Computed values

1. cadmium indium sulfide (CdIn2S4) (space group Fd-3m, No. 227): r²SCAN volume at 300 K 23.46 Å³/atom, density at 300 K 4.75 g/cm³, static bulk modulus 74 GPa, bulk modulus at 0 K 72 GPa, bulk modulus at 300 K 71 GPa, heat capacity at constant pressure at 300 K 162.4 J/(mol K) [expt.: volume 22.48 Å³/atom (diffraction), density 4.934 g/cm³ (spinel, X-ray density), bulk modulus 78 GPa (powder, high-pressure X-ray diffraction), heat capacity 166.8 J/(mol K) (300 K)]
2. FeAlN2 (space group Pna2_1, No. 33): r2SCAN, quasi-harmonic to first order, at constant pressure, with the electrons' part, if any heat capacity at constant pressure at 300 K by r2SCAN 68.0 J/(mol K)
3. HfNiPd2 (space group P4/mmm): r²SCAN energy above hull 62 meV/atom, cohesive energy 5.50 eV/atom, states at Fermi level 0.13 per eV per atom, unenhanced Sommerfeld coefficient 1.24 mJ/(mol K²), density 12.63 g/cm³, formation energy with spin-orbit coupling -0.695 eV/atom
4. La3Mg2Al7 (space group R-3m, No. 166): r²SCAN energy above hull 13 meV/atom, cohesive energy 3.78 eV/atom, states at Fermi level 0.37 per eV per atom, unenhanced Sommerfeld coefficient 10.3 mJ/(mol K²), density 4.11 g/cm³